When tetragonal Li₂CN₂ (space group I4/mmm) is calculated with PBEsol, the atomic volume is 12 A^3/atom. Experiment gives it a volume of 11.78 Å³/atom (diffraction).
When graphite (C) (space group P6₃/mmc) is calculated with rev-vdW-DF2, the atomic volume is 9 A^3/atom. As measured, it has a volume of 8.82 Å³/atom (diffraction).
We ran r²SCAN on cubic Ir₂BeSi (space group Fm3̄m) and found that its atomic volume is 12 A^3/atom.
When tetragonal Zr₂NbSb (space group I4̄2m) is calculated with r²SCAN, the atomic volume is 22 A^3/atom.
When cubic Co₂Be (space group Fd3̄m) is calculated with r²SCAN, the atomic volume is 10 A^3/atom.
We ran r²SCAN on chalcopyrite-type BeSiP₂ and found that its atomic volume is 17 A^3/atom.
When hexagonal NdTa₃S₆ (space group P6₃22) is calculated with PBE, the atomic volume is 21 A^3/atom.
We ran PBE on monoclinic Na₂ZrSe₃ (space group C2/m) and found that its atomic volume is 25 A^3/atom. Measurements on it find a volume of 23.81 Å³/atom (diffraction).
We ran r²SCAN on tetragonal RaHfN₂ (space group P4/nmm) and found that its atomic volume is 19 A^3/atom.
We ran HSE06+D3 on cubic PtSbP (space group P2₁3) and found that its atomic volume is 18 A^3/atom.
When monoclinic K₄CuAuBi₂ (space group C2/m) is calculated with r2SCAN+rVV10, the atomic volume is 34 A^3/atom.
We ran BLYP on rhombohedral ordered Sc₀.₅Al₀.₅N (space group R3̄m) and found that its atomic volume is 10 A^3/atom.
We ran LDA on wurtzite GaN (P = 4 GPa) and found that its atomic volume is 11 A^3/atom. As measured, GaN (P63mc) at ambient pressure has a volume of 11.52 Å³/atom (diffraction).
When cubic ordered CaTe₀.₇₅S₀.₂₅ (space group Pm3̄m) is calculated with SCAN, the atomic volume is 30 A^3/atom.
We ran r²SCAN on Gd3Ta2N6 (space group I4/mmm) and found that its atomic volume is 14 A^3/atom.
We ran r²SCAN on Hf5Sn3H8 (space group P4/mmm) and found that its atomic volume is 13 A^3/atom.
When monoclinic BaMn₂O₄ (space group P2₁/c) is calculated with r2SCAN+U+rVV10, the atomic volume is 14 A^3/atom.
When trigonal Sr₂MgH₆ (space group P3̄m1) is calculated with r²SCAN, the atomic volume is 12 A^3/atom.
We ran r²SCAN on NaVF6 (space group P312) and found that its atomic volume is 14 A^3/atom.
When ruthenarsenite (RuAs) is calculated with r2SCAN+rVV10, the atomic volume is 15 A^3/atom.
When monoclinic TlCr₃V₂Se₈ (space group C2/m) is calculated with r²SCAN, the atomic volume is 21 A^3/atom.
When rhombohedral Sr₃CdIrO₆ (space group R3̄c) (+1.6% (0001) biaxial strain) is calculated with MACE-MPA-0 (machine-learned potential), the atomic volume is 15 A^3/atom.
When monoclinic CrTiSiO₅ (space group C2/c) is calculated with r2SCAN+U, the atomic volume is 11 A^3/atom.
When monoclinic Al₂Te₅ (space group C2/m) is calculated with r2SCAN+rVV10, the atomic volume is 32 A^3/atom.
We ran PBEsol+D3 on rock-salt CaSe (P = 1 GPa) and found that its atomic volume is 24 A^3/atom.
When hexagonal KZnAs (space group P6₃/mmc) is calculated with PET-OMAD-S (machine-learned potential), the atomic volume is 26 A^3/atom. In the lab, KZnAs (P63/mmc) shows a volume of 26.43 Å³/atom (diffraction).
We ran vdW-DF-C09 on PtCuAl2 (space group P-6m2) and found that its atomic volume is 14 A^3/atom.
When tetragonal Li₂PdPt (space group I4/mmm) is calculated with r2SCAN+rVV10, the atomic volume is 13 A^3/atom.
We ran rev-vdW-DF2 on monoclinic Bi₃Al₂Te₃I₂Br₇ (space group Cm) and found that its atomic volume is 37 A^3/atom.
When orthorhombic Cs₂Li₂(O₂)(OH)₂ (space group Immm) is calculated with r²SCAN, the atomic volume is 18 A^3/atom.
When trigonal Gd₂SnO₂Br₄ (space group P3̄m1) is calculated with r2SCAN+rVV10, the atomic volume is 25 A^3/atom.
When cubic Pd₂BeAl (space group Fm3̄m) is calculated with PBEsol, the atomic volume is 13 A^3/atom.